Simulation summary

Task: estimate the r2SCAN result for perovskite CaTcO3.
Answer: vibrational free energy (50 K) 64 meV/atom, vibrational free energy (100 K) 63 meV/atom, vibrational free energy (200 K) 55 meV/atom, vibrational free energy (298 K) 40 meV/atom, vibrational free energy (600 K) -45 meV/atom and vibrational free energy (1000 K) -212 meV/atom

Q: What does r2SCAN give for the (1 0 -1) surface of X2-Er2SiO5 (C2/c, #15) (outermost layer O, subsurface O and Er)?
A: The surface energy is 1.17 J/m².

Q: What does r2SCAN give for La3Rh7Au2 (R-3m, #166)?
A: The interband ε2 (0.5 eV) is 75, the interband ε2 (0.75 eV) is 65, the interband ε2 (1 eV) is 62, the interband ε2 (1.25 eV) is 48, the interband ε2 (1.5 eV) is 38 and the interband ε2 (2 eV) is 22.

Q: What does HSE06 give for pyrochlore Lu2Ge2O7 (Fd-3m, #227)?
A: The net magnetic moment is 0.00 μB per atom.

Q: What does r2SCAN give for LaTiGe3 (P63/mmc, #194)?
A: The vibrational free energy (50 K) is 30 meV/atom, the vibrational free energy (100 K) is 27 meV/atom, the vibrational free energy (200 K) is 8 meV/atom, the vibrational free energy (298 K) is -22 meV/atom, the vibrational free energy (600 K) is -155 meV/atom and the vibrational free energy (1000 K) is -392 meV/atom.

Task: estimate the HSE06+D3(BJ) result for Hf2ZrS4Se2 (Cm, #8).
Answer: calculated band gap 1.25 eV

Task: estimate the the Bethe-Salpeter equation (on r²SCAN's bands) result for beta-Al2TiO5 (Cmcm, #63).
Answer: binding energy of the lowest singlet exciton by the Bethe-Salpeter equation 1.323 eV, height of the lowest singlet exciton above the lowest triplet 287.4 meV, best-polarised oscillator strength of the first bright exciton 0.4 per nm³, total oscillator strength of the first bright exciton 0.13 per nm³, separation of the lowest singlet from the first that isn't dark 26 meV and height of the first bright exciton above the lowest singlet 26 meV

Q: What does r2SCAN give for La2Ti4O11 (C2/c)?
A: The electrons per atom (filled shells, La 5d) is 1.1, the band centre from the valence band top (filled shells, La 5d) is -2.48 eV, the electrons per atom (filled shells, La 4f) is 0.2, the band centre from the valence band top (filled shells, La 4f) is -1.45 eV, the electrons per atom (filled shells, Ti 3d) is 2.0 and the band centre from the valence band top (filled shells, Ti 3d) is -2.70 eV.

Task: estimate the r2SCAN result for Ta3V2Mo (Cmmm, #65).
Answer: formation energy -0.08 eV per atom

Task: estimate the r²SCAN+rVV10 shifted to the HSE06 gap result for Cs2CaSn2S4 (C2/m).
Answer: calculated onset above band gap 0.41 eV, onset of direct absorption at 10 per μm 2.61 eV, direct absorption at 589 nm 2.6 per μm and efficiency of an ideal solar cell 0.5 μm thick by direct absorption 19.5 %

Q: What does r2SCAN give for Ce4S5O3 (P-43m)?
A: The volume is 19.8 Å³ per atom.

Task: estimate the r2SCAN result for Mg23Ga6 (Fm-3m, #225).
Answer: absorption of a small sphere in water (400 to 700 nm) 8.8 μm²/μm³ and absorption of a small sphere in water (700 to 1350 nm) 2.6 μm²/μm³

Task: estimate the r²SCAN+D4 result for 2H-MoTe2 (P63/mmc).
Answer: bulk modulus 37 GPa
Experimentally, MoTe2 (P63/mmc) has a bulk modulus of 39.41 GPa (powder, synchrotron X-ray diffraction in a diamond anvil cell).

Task: estimate the r²SCAN+rVV10 result for AlPSe (C2/m, #12) (temperature: 600 K).
Answer: frequency below which heat is carried (50%) 58 cm-1 and frequency below which heat is carried (90%) 147 cm-1

Task: estimate the r2SCAN result for the (2 1 1) surface of A15 V3Sb (Pm-3n, #223) (outermost layer V, subsurface VSb).
Answer: tensile surface stress averaged over directions 2.0 N/m

Task: estimate the r2SCAN result for ScMgPt2 (Cmmm, #65).
Answer: absorption of a small sphere in water (400 to 700 nm) 29 μm²/μm³ and absorption of a small sphere in water (700 to 1350 nm) 3.6 μm²/μm³

Task: estimate the r2SCAN result for PdSn2 (I41/acd).
Answer: lattice constant a 6.548 Å and lattice constant c 24.597 Å
When it is measured, a = 6.491, c = 24.353 Å (diffraction).

Q: What does r²SCAN+DMFT at 600 K with a fixed double counting, paramagnetic give for W2MnB2 (P4/mbm, #127) (double counting: fixed, bands: r2scan, kelvin: 600)?
A: The paramagnet's gap by DMFT is 0.0 eV, the lasting local moment by DMFT is 1.63 μB and the instantaneous local moment by DMFT is 2.35 μB.

Q: What does r²SCANh give for CSe2 (Pbcn, #60)?
A: The calculated smallest direct gap is 2.884 eV.

Q: What does r²SCAN+rVV10 with HSE06 band edges give for monolayer MoSi2N4 on Sb(0001) (remark: this method failed a lab check: a barrier's change between two contacts, against spectra)?
A: The electron barrier is 0.595 eV and the hole barrier is 1.782 eV.

Q: What does r²SCAN+rVV10 with HSE06 band edges give for a Sn vacancy defect in Ag2MgSnSe4 (I-4, #82) (remark: further charges may be stable)?
A: The transition level above valence band (+2/+1) is 0.36 eV, the transition level below conduction band (+2/+1) is 0.94 eV, the transition level above valence band (+1/-1) is 0.84 eV and the transition level below conduction band (+1/-1) is 0.46 eV.

Q: What does PET-OMAD-S (machine-learned potential) give for Hg4Zn2S3Se3 (P3m1) (remark: without LO-TO splitting)?
A: The highest zone-center phonon frequency is 311 cm⁻¹.

Task: estimate the r²SCAN+rVV10 result for triclinic In4Sn3O12(001) deposited on trigonal CaMg2Bi2(0001).
Answer: work of separation 2.15 J/m² and shortest distance across 1.92 Å

Task: estimate the r²SCAN+U result for the (001) surface of SnVO(PO4) (P-1) (ending in SnO over O).
Answer: moment within spheres of topmost atoms (V) 1.41 μB